DFT results

| Compound | Symmetry | Case | Theory | Remark | Result | expt. |
|---|---|---|---|---|---|---|
| LiI3 | P-62c | - | r2SCAN+D4 | - | energy width ΔE of the transparent range above the lowest plasmon resonance 1.38 eV; hyperbolic bandwidth 4.21 eV; chroma C* 0.00; color coordinate L* 68; CIELAB a* 0.00; b* 0.00 | - |
| YGaN2 | P-4m2 | - | PET-OMAD-S (machine-learned potential) | - | formation energy -0.93 eV/atom | - |
| AgCo2Ni | P4mm | - | EAM (force field) | without LO-TO splitting | maximum zone-center phonon frequency (no LO-TO splitting) 278 cm^-1 | - |
| Ni5ZnP | P4/mmm | double counting: fixed, kelvin: 600 | PBEsol+DMFT at 600 K with a fixed double counting, paramagnetic | - | theoretical paramagnetic-phase band gap from dynamical mean-field theory 0.0 eV; DMFT mass enhancement 1.4; DMFT Sommerfeld coefficient Cel/T per formula unit 14.2 mJ/(mol K²); largest long-lived local moment along one axis in paramagnetic DMFT 0.2 Bohr magnetons; largest unscreened (instantaneous) local moment along one axis within DMFT 0.97 Bohr magnetons | - |
| alpha-quartz silica | - | - | PBEsol | - | lowest zone-centre optic mode frequency (negative when imaginary) 121.8 cm^-1; average lattice thermal conductivity at 300 K 5.023 W m-1 K-1; lattice contribution to the thermal conductivity normal to the c axis at 300 K 4.037 W m-1 K-1; lattice contribution to the c-axis thermal conductivity at 300 K 6.994 W m-1 K-1; average lattice thermal conductivity of the isotopically pure crystal at 300 K 5.033 W m-1 K-1 | thermal conductivity = 7.6 W/(m K) (low-quartz, 298 K, average over crystal directions), thermal conductivity = 6.21 W/(m K) (single crystal, in the basal plane, 300 K, TPRC recommended value from compiled measurements), thermal conductivity = 12 W/(m K) (α-quartz, along c, 273 K) |
| CdB2O4 | P21/c | - | r2SCAN | - | electronic part of the relative permittivity at the r²SCAN level 3.05 | - |
| W3MoTe8 | Pm | at 2 GPa | PBE+D3(BJ) | - | d_max from W to its first coordination shell 2.847 Å; ΔV/V -3.661 % | - |
| BeGa2I4 | P1 | - | r2SCAN+rVV10 | - | density ρ 4.19 g/cm^3; cohesive energy 2.62 eV/atom | - |